Simulation summary

DFT (LDA) gives Pb3O4 (space group Pbam) (biaxially strained by -1.5% in the (100) plane) a volume of 15.5 Å³ per atom. As measured, unstrained Pb3O4 (P42/mbc) has a volume of 18.20 Å³/atom (293 K, diffraction).
DFT-r2SCAN gives La2Pd4In5 (space group Fmmm) a mean Bader basin volume (La) of 24.4 Å³, a mean Bader basin volume (Pd) of 23.0 Å³ and a mean Bader basin volume (In) of 22.1 Å³.
r²SCAN+U gives BaCo2Si2O7 (space group C2/c) an isochoric specific heat at 298 K of 0.499 J/(g K).
r²SCAN and HSE06 gives MgMnCr4Se8 (space group F-43m) a largest longitudinal e of 0.11 C/m², a largest longitudinal d of 1.5 pC/N, a largest shear d of 2.6 pC/N, a size of hydrostatic d of 0.0 pC/N, a largest longitudinal g of 16.1 mV m/N and a largest thickness coupling k2 of 0.1 %.
DFT-r2SCAN gives the (100) surface of Cr3Si (space group Pm-3n) (ending in half a plane of Cr over Cr2Si) an outer atoms move out from slab middle (Cr) of 0.22 Å.
DFT-r2SCAN gives ruthenium on the iron site (site 1 of 4) in Nb3CrFe8 (space group Cm) (1 of 24 replaced) (remark: doubtful: the cells may be in different spin or electronic states, so their differences needn't come from the stated change) a density of states within about 0.4 eV of the Fermi level of 0.961 states/eV per atom, a spin polarisation near the Fermi level of 3.34 %, a net spin moment of the cell of 5.093 μB and a largest spin moment on one atom of 3.356 μB.
r²SCAN+rVV10 predicts that tetragonal PbTiO3(210) covered by cubic AlSb(110) has a shortest distance across of 1.76 Å and an interface dipole of 0.879 eV.
DFT-r2SCAN gives Gd3NiPdAgIn3 (space group P-6) a states at the Fermi level per eV per atom of its element (In 5p) of 0.61.
r²SCAN shifted to the HSE06 gap gives elpasolite Na2LiAlH6 a refractive index at long wavelengths of 1.80, an electronic permittivity of 3.23, a refractive index at 589 nm of 1.84, a Abbe number of 26, an onset of direct absorption at 1 per μm of 4.81 eV and a calculated onset above band gap of 1.01 eV.
v2-sregTM predicts that Cr4SiC2P (space group P-6m2) (keeping the Nb4SiC2P lattice) has a magnetic moment of 1.24 μB per atom.
B3LYP predicts that Ruddlesden-Popper Ba3Zr2S7 (space group P42/mnm) (geometry: r2SCAN-rVV10) has a calculated least direct gap of 2.10 eV. Experimentally, it has a band gap of 1.28 eV (single crystal, 295 K, photoluminescence peak).
DFT-r2SCAN gives substitutional S at the SiO2/Si(001) interface, Si site, dimer model (1.69×10¹⁴ atoms/cm²) (remark: another sort of site lies lower; energies inside the oxide are probably several eV too high; a lone dopant may differ; an idealized interface; this method failed its lab check) an energy relative to the main interface site (in place of O, in the interior of SiO2) of -1.18 eV and an energy relative to the main interface site (in place of Si, in the interior of SiO2) of 8.34 eV.